Calculated properties

* SrCaO2 in P4/mmm, pH: 7: a Pourbaix diagram (r2SCAN, with tabulated energies of ions and oxides) Pourbaix decomposition energy at pH 7 and 1.23 V 0.92 eV atom⁻¹, mole fraction of constituent elements other than O and H leached or evolved as gas at 1.23 V, pH 7 100 %, PBR based on oxygen-containing solid products (pH 7, 1.23 V) 0.0
* BaCe2O4 in Pnma, pH: 7: a Pourbaix diagram (r2SCAN, with tabulated energies of ions and oxides) Pourbaix decomposition energy at pH 7 and 1.23 V 0.82 eV atom⁻¹, mole fraction of constituent elements other than O and H leached or evolved as gas at 1.23 V, pH 7 33 %, PBR based on oxygen-containing solid products (pH 7, 1.23 V) 0.7
* EuIn5Ni in P4/mmm, no. 123, pH: 7: a Pourbaix diagram (r2SCAN, with tabulated energies of ions and oxides) Pourbaix decomposition energy at pH 7 and 1.23 V 4.37 eV atom⁻¹, mole fraction of constituent elements other than O and H leached or evolved as gas at 1.23 V, pH 7 29 %, PBR based on oxygen-containing solid products (pH 7, 1.23 V) 2.0
* AgTa5 in C2/m, no. 12, pH: 7: a Pourbaix diagram (r2SCAN, with tabulated energies of ions and oxides) Pourbaix decomposition energy at pH 7 and 1.23 V 8.35 eV atom⁻¹, mole fraction of constituent elements other than O and H leached or evolved as gas at 1.23 V, pH 7 17 %, PBR based on oxygen-containing solid products (pH 7, 1.23 V) 1.9